Computed values

formula  symmetry  functional  result  lab value
Fe<sub>3</sub>Co<sub>2</sub>  I4/mmm, no. 139  r²SCAN  shear modulus 107 GPa; Young's modulus E 272 GPa  -
GaBP2  I-42d  r²SCAN  shear modulus 95 GPa; Young's modulus E 226 GPa  -
NbW<sub>5</sub>Mo<sub>4</sub>  P4/mmm, no. 123  r²SCAN  shear modulus 133 GPa; Young's modulus E 345 GPa; Poisson's ratio (μ) 0.30; mass per unit volume 14.5 g/cm^3; bulk modulus B 286 GPa; universal anisotropy index A^U 0.13  -
FeMoF6  P2/c  r²SCAN+U  shear modulus 28 GPa; Young's modulus E 64 GPa  -
Zr2Ti2Co2In5  P2/m  r²SCAN  shear modulus 61.6 GPa; Young's modulus E 153 GPa; Poisson's ratio (μ) 0.24; mass per unit volume 7.66 g/cm^3; bulk modulus B 99.8 GPa; universal anisotropy index A^U 0.29  -
pseudowollastonite-type SrSiO<sub>3</sub>  -  r²SCAN  shear modulus 44.5 GPa; Young's modulus E 113 GPa; Poisson's ratio (μ) 0.27; mass per unit volume 3.65 g/cm^3; bulk modulus B 78.2 GPa; universal anisotropy index A^U 0.39  density = 3.65 g/cm³ (monoclinic); SrSiO3 (Pm-3m): bulk modulus = 211 GPa (diamond-anvil cell P-V data)
HfTaCN  P4/mmm  r²SCAN  shear modulus 197 GPa; Young's modulus E 486 GPa  -
MgCo<sub>2</sub>Al<sub>3</sub>  P4/mmm, no. 123  r²SCAN  shear modulus 61.6 GPa; Young's modulus E 155 GPa; Poisson's ratio (μ) 0.26; mass per unit volume 4.49 g/cm^3; bulk modulus B 103 GPa; universal anisotropy index A^U 1.6  -
Pa<sub>2</sub>GeO<sub>6</sub>  P-1, no. 2  r²SCAN+rVV10  shear modulus 50 GPa; Young's modulus E 130 GPa  -
MgPd<sub>14</sub>Sn  P4/mmm, no. 123  r²SCAN  shear modulus 46.6 GPa; Young's modulus E 128 GPa; Poisson's ratio (μ) 0.38; mass per unit volume 11.1 g/cm^3; bulk modulus B 171 GPa; universal anisotropy index A^U 1.8  -
SmCoGe2  Cmcm  r²SCAN  shear modulus 52.3 GPa; Young's modulus E 136 GPa; Poisson's ratio (μ) 0.30; mass per unit volume 8.18 g/cm^3; bulk modulus B 113 GPa; universal anisotropy index A^U 0.15  -
VW<sub>4</sub>Mo  P-3m1, no. 164  r²SCAN  shear modulus 138 GPa; Young's modulus E 358 GPa; Poisson's ratio (μ) 0.30; mass per unit volume 15.8 g/cm^3; bulk modulus B 293 GPa; universal anisotropy index A^U 0.12  -
half-Heusler YPtBi  -  r²SCAN+rVV10  shear modulus 48 GPa; Young's modulus E 124 GPa  -
Ta<sub>2</sub>Ni<sub>3</sub>S<sub>8</sub>  Pbam, no. 55  r²SCAN  shear modulus 31 GPa; Young's modulus E 73 GPa  -
La<sub>5</sub>CSe<sub>4</sub>  I4, no. 79  r²SCAN+rVV10  shear modulus 40.4 GPa; Young's modulus E 103 GPa; Poisson's ratio (μ) 0.27; mass per unit volume 6.33 g/cm^3; bulk modulus B 75.2 GPa; universal anisotropy index A^U 1.3  -
FrAcPo<sub>2</sub>  Fm-3m, no. 225  r²SCAN+rVV10  shear modulus 17 GPa; Young's modulus E 44 GPa  -
Mn2SiF8  C2/m  r²SCAN+U  shear modulus 29.2 GPa; Young's modulus E 79.3 GPa; Poisson's ratio (μ) 0.36; mass per unit volume 3.97 g/cm^3; bulk modulus B 91.0 GPa; universal anisotropy index A^U 4.3  -
Nb<sub>2</sub>Pd<sub>3</sub>Se<sub>8</sub>  Pbam, no. 55  r²SCAN  shear modulus 17.3 GPa; Young's modulus E 42.2 GPa; Poisson's ratio (μ) 0.22; mass per unit volume 6.19 g/cm^3; bulk modulus B 21.8 GPa; universal anisotropy index A^U 2.2  -
YGaGe  P3m1, no. 156  r²SCAN  shear modulus 47.4 GPa; Young's modulus E 118 GPa; Poisson's ratio (μ) 0.24; mass per unit volume 6.09 g/cm^3; bulk modulus B 71.9 GPa; universal anisotropy index A^U 1.0  -
PdAu<sub>6</sub>Zn<sub>5</sub>  Cmmm, no. 65  r²SCAN  shear modulus 20.6 GPa; Young's modulus E 58.7 GPa; Poisson's ratio (μ) 0.42; mass per unit volume 14.1 g/cm^3; bulk modulus B 130 GPa; universal anisotropy index A^U 5.6  -
NbW<sub>9</sub>  Cmmm, no. 65  r²SCAN  shear modulus 147 GPa; Young's modulus E 380 GPa  -
Mg<sub>2</sub>RuO<sub>4</sub>  P4<sub>1</sub>22, no. 91  r²SCAN  shear modulus 67.3 GPa; Young's modulus E 177 GPa; Poisson's ratio (μ) 0.32; mass per unit volume 4.69 g/cm^3; bulk modulus B 163 GPa; universal anisotropy index A^U 0.42  -
V<sub>2</sub>SiO<sub>4</sub>  Fddd, no. 70  r²SCAN  shear modulus 80 GPa; Young's modulus E 203 GPa  -
Ti<sub>4</sub>NiRu<sub>3</sub>  Pmmm, no. 47  r²SCAN  shear modulus 97.3 GPa; Young's modulus E 253 GPa; Poisson's ratio (μ) 0.30; mass per unit volume 8.08 g/cm^3; bulk modulus B 210 GPa; universal anisotropy index A^U 0.06  -